Formula; Symmetry; System; measured; Method; Remark; Result
Ti3Al; P63/mmc; -; volume = 16.72 Å³/atom (300 K, diffraction); r2SCAN meta-GGA; -; V/N 16.6 Å^3/atom
MnAgZn; P4/nmm; (100) surface, 6.9 Å film; -; DFT (PBEsol); doubtful; "electronic density of states near the Fermi level (within about 0.2 eV) 0.583 states/eV per atom; DOS spin polarization near E_F -6.73 %; highest spin moment of any atom 3.188 μB"
CuIn2AsSe2; I-4m2; +3% biaxial strain in the (001) plane, other dimensions held; -; DFT (PBEsol); -; softest optical mode frequency at q = 0 (negative if unstable) 41.70 cm^-1
rhombohedral GeSb2Te4(0001) covered by monoclinic HfZrO4(001) [ferroelectric hafnia (100)]; -; -; -; r2SCAN+rVV10; -; "interfacial work of separation 0.334 J/m^2; minimum interfacial distance 3.17 Å; dipole potential step across the interface 0.212 eV"
BaZnAl2; R-3m; -; -; r2SCAN meta-GGA; -; "elastic stiffness C11 94.4 GPa; elastic stiffness C12 23.6 GPa; elastic stiffness C13 19.7 GPa; elastic stiffness C33 69.7 GPa; elastic stiffness C44 27.9 GPa; elastic stiffness C14 13.6 GPa"
Mg7Se2Te5; R3m; +1.8% shear strain between [11-20] and [0001]; -; PET-OMAD-S (machine-learned potential); -; "energy relative to the unstrained structure 0.343 meV atom⁻¹; shearing stress 0.181 GPa"
HfCo12B6; R-3m; -; -; r2SCAN meta-GGA; -; "magnetic polarization J 0.60 T; spin polarization of the density of states at the Fermi level -29 %"
LiB6O9F; Pna21; -; -; r2SCAN meta-GGA; -; V/N 10.4 Å^3/atom
CuPt2GaO6; C2/m; -; -; r2SCAN+U; -; "theoretical density 7.48 g/cc; energy relative to competing phases 99 meV atom⁻¹"
PtNO2F6; Cmmm; at 6 GPa; -; r2SCAN+D3(BJ); -; "lattice parameter a 6.156 Å; b-axis length 6.645 Å; length of lattice vector c 5.360 Å; theoretical density 5.379 g/cc; mean distance to the closest neighbouring atom 1.652 Å; minimum distance from F to its nearest neighbors 1.874 Å"
CrV2O4; I41/a; -; -; r2SCAN+U shifted to the HSE06 gap; -; "n_o(589 nm) 3.23; n_c(589 nm) 3.19"
In3CrF6; Fm-3m; -; -; r2SCAN+U shifted to the HSE06 gap; -; "refractive index extrapolated to infinite wavelength 2.10; electronic dielectric constant 4.43; 589 nm refractive index 2.29; E_onset (direct absorption, α = 1/μm) 3.19 eV; calculated absorption onset relative to the band gap 0.70 eV; E_onset (direct absorption, α = 10/μm) 3.26 eV"
LaRuIn5; P4/mmm; -; -; r2SCAN meta-GGA; -; ρλ figure of merit along the worst transport axis 24.5 ×10⁻¹⁶ Ω m²
SmOs2B2; Fddd; -; -; r2SCAN meta-GGA; metallic, and in good metals electrons carry most of the heat; "Pugh's ratio B/G 3.21; longitudinal sound velocity 4.89 km/s; transverse wave speed c_T 2.29 km/s; mean sound velocity v_m 2.58 km/s; T_D 313 K; amorphous limit of the lattice thermal conductivity 0.87 W/mK"
C25H25BrO5; P1; -; -; r2SCAN+rVV10; -; "V_zz(Br) 73.4 ×10²¹ V/m²; asymmetry parameter of the electric field gradient at Br 0.08; unsigned quadrupole coupling constant (QCC) of Br 548 MHz; Br NQR frequency ν_NQR (highest line) 274 MHz"
tetragonal MoSi2(101)/tetragonal BPO4(100) interface; -; -; -; r2SCAN+rVV10 with HSE06 band edges; this method failed a lab check: a barrier's change between two metals on one substrate; "electron injection barrier 2.70 eV; hole injection barrier 6.94 eV"
Zr3CrMn8; P1; -; -; r2SCAN meta-GGA; -; "shortest Mn–Mn distance 2.50 Å; NN Cr–Mn separation 2.89 Å; NN Zr–Mn separation 2.91 Å"
InSbS3; C2/m; -; -; HSE06 hybrid DFT; -; "calculated direct band gap 1.92 eV; calculated E_g (with SOC) 1.67 eV; calculated direct band gap with SOC 1.88 eV"
KNaEuNbO5; P4/nmm; -; -; DFT (PBEsol); -; highest spin moment of any atom 6.087 μB
CsVP2S7; C2; -; a = 8.601, b = 9.518, c = 6.729 Å (single crystal, 293 K, single-crystal X-ray diffraction, on the paper's own axes); HSE06 hybrid DFT; -; "lattice parameter a 8.614 Å; b-axis length 9.712 Å; length of lattice vector c 7.134 Å; theoretical density 2.638 g/cc; mean distance to the closest neighbouring atom 2.207 Å; cell angle beta (conventional cell) 97.37 °"
TaWSi; Pnma; neutral Si-site vacancy (VSi), 24-atom cell; -; DFT (PBEsol); -; electronic density of states near the Fermi level (within about 0.4 eV) 0.560 states/eV per atom
EuAuCd; Pnma; -; -; r2SCAN meta-GGA; -; unsigned on-site spin magnetic moment (Eu, w/ SOC) 6.78 μB
In4As3Bi; P-43m; -; -; DFT (PBEsol); -; ΔE_f -0.10 eV atom⁻¹
NaPb2PuO6; R3; -; -; r2SCAN shifted to the HSE06 gap; -; "calculated absorption onset relative to the band gap 0.13 eV; E_onset (direct absorption, α = 10/μm) 2.90 eV; direct optical absorption coefficient α at λ = 589 nm 0.00 per μm; maximum theoretical PV efficiency for a 0.5-micrometer-thick absorber (direct absorption only) 11.3 %"